DFT results

Crystal, Space group, Case, Theory, Remark, Result, experiment
PtAgF6, C2/m, -, OFR2, -, average DOS within approximately ±0.4 eV of the Fermi level 0.571 states/eV per atom, -
Y2Ir2Al, C2/c, -, r2SCAN, -, bulk modulus K 123 GPa, -
Tl3Ce3ZrSe8, R-3m, -, r2SCAN+rVV10, -, distance to the convex hull 34 meV per atom; E_coh 4.73 eV per atom; mass per unit volume 6.14 g cm⁻³; ΔEf with SOC -1.521 eV per atom, -
CdHg2S3, Cmc21, -, PET-MAD-S 1.6 (machine-learned potential), -, wavenumber of the lowest-lying optical phonon at the Brillouin zone centre (negative if imaginary) 23.40 cm^-1, -
Y2MnIr3, R-3m, -, r2SCAN, -, modulus of rigidity 73.8 GPa; Young's modulus (Y) 193 GPa; Poisson's ratio 0.31; mass per unit volume 12.6 g cm⁻³; B 170 GPa; A^U 0.44, -
RbYZnS3, Cmcm, -, r2SCAN+rVV10, -, self-trapped hole level depth 0.83 eV; self-trapping energy for holes 0.10 eV, -
Hf2GaSb3, P-4m2, -, linear response in r2SCAN, -, electron-phonon mass enhancement parameter λ at the r2SCAN level 0.43, -
SrLaCoRuO6, Pc, -, r2SCAN+U shifted to the HSE06 gap, -, "calculated absorption edge offset above Eg 0.15 eV; direct optical absorption onset E_onset at 10 μm⁻¹ 2.48 eV; coefficient of direct absorption for 589 nm light 0.00 per μm; ideal solar cell efficiency η (thickness L = 0.5 μm, direct absorption) 14.8 %", -
BaSb2O4, C2/m, -, r2SCAN+rVV10, -, conduction-band effective mass 1.40 m₀, -
"non-crystalline boron-nitrogen-hydrogen (64 at.% B, 7 at.% N and 29 at.% H, ρ = 2.025 g/cm³)", -, -, r2SCAN+rVV10, a learned potential made the glass, Cahill–Pohl κ_min at 300 K 2.0 W/mK; high-temperature limit of the Cahill-Pohl minimum thermal conductivity 3.7 W/mK; longitudinal acoustic (LA) sound velocity vLA 10.9 km s⁻¹; shear wave speed 6.54 km s⁻¹, -
LuAgTeSe, P2/m, -, SCAN+rVV10, -, calculated band gap 0.71 eV, -
Ba5Au4Zn, P4/mmm, -, r2SCAN, -, second-order elastic constant C11 55.9 GPa; second-order elastic constant C12 22.1 GPa; second-order elastic constant C13 22.2 GPa; second-order elastic constant C33 53.7 GPa; second-order elastic constant C44 13.3 GPa; second-order elastic constant C66 14.6 GPa, -
PrHo3S6, P2_1/m, "F incorporated on the S sublattice, site 2e at 0.48 0.25 0.11, in the growth that favours it most", r2SCAN with HSE06 band edges, further charges may be stable, ΔEf(q = +1) with the Fermi energy at the VBM -1.25 eV; ΔEf(q = 0) with the Fermi energy at the VBM 0.50 eV, -
β-YF3-type GdF3, -, at 600 K, r2SCAN, -, median mean free path of heat carriers 8.3 nm; median speed of heat-carrying phonons 2.6 km s⁻¹; median lifetime of the phonons responsible for heat conduction 2.9 ps, -
CdZnTe2, I-42d, -, Boltzmann equation in r2SCAN+rVV10, -, "Wigner coherence term as a fraction of the total lattice thermal conductivity at 300 K (r2SCAN, Boltzmann transport) 2.06 %; ratio of κL in the most conductive direction to that in the least conductive at 300 K (Boltzmann transport, r²SCAN) 1.09; lowest principal lattice thermal conductivity at 300 K from the phonon Boltzmann equation with r2SCAN force constants 5.08 W/mK; mean phonon Γ/ω at 300 K (r2SCAN BTE) 1.50 %; mean κ_lat at T = 300 K obtained by solving the phonon Boltzmann equation with r2SCAN force constants 5.38 W/mK", "Cd0.5Zn0.5Te (alloy, F-43m): thermal conductivity = 2.473 W/(m K) (295 K, photopyroelectric diffusivity and effusivity)"
HfMnSi, P-62m, -, r2SCAN, -, local magnetic moment on Hf -0.26 μB; local magnetic moment on Mn 3.11 μB, -